Simulation summary

BaScGeH (P3m1) (on the lattice of BaAlGeH) was studied in r²SCAN0, where its calculated VBM–CBM gap equals 2.4 eV.
A sheet of GaSe (on the lattice of GaTe) was studied in HSE06+D3(BJ), where its calculated VBM–CBM gap equals 1.0 eV.
Within GW (G0W0@PBEsol), γ-copper(I) bromide (F-43m) is found to have a calculated VBM–CBM gap of 1.2 eV. Experimentally, it has a band gap of 3.08 eV (γ, cubic, direct, at low temperature).
CsCuHgS2 (Cmme) was studied in hybrid DFT (HSE06), where its calculated VBM–CBM gap equals 2.5 eV.
Bi4Si9O24 (P-6) was studied in DFT (r2SCAN), where its calculated VBM–CBM gap equals 4.8 eV.
EuCuSb (P6_3/mmc) was studied in r²SCAN+rVV10, where its calculated VBM–CBM gap equals 0.0 eV.
Na6BeO4 (P63mc) was studied in hybrid DFT (HSE06), where its calculated VBM–CBM gap equals 3.6 eV.
Within WC, the (010) surface of WIrO4 (Cmmm) (film 6.8 angstroms in thickness) is found to have a calculated VBM–CBM gap of 0.0 eV.
Sr2CdBr2Cl4 (C2) was studied in hybrid DFT (HSE06), where its calculated VBM–CBM gap equals 4.1 eV.
Within SCAN, Mo3Ni (Pm-3m) is found to have a calculated VBM–CBM gap of 0.0 eV.
alpha-cristobalite gallium phosphate was studied in r²SCANh, where its calculated VBM–CBM gap equals 6.4 eV. In the lab, GaPO4 (P3121) shows a band gap of 7.1 eV.
B3 aluminum antimonide (+0.5% (001) biaxial strain) was studied in DFT (PBEsol), where its calculated VBM–CBM gap equals 1.1 eV. Experimentally, unstrained AlSb (cubic, F-43m) has a band gap of 1.62 eV (298 K).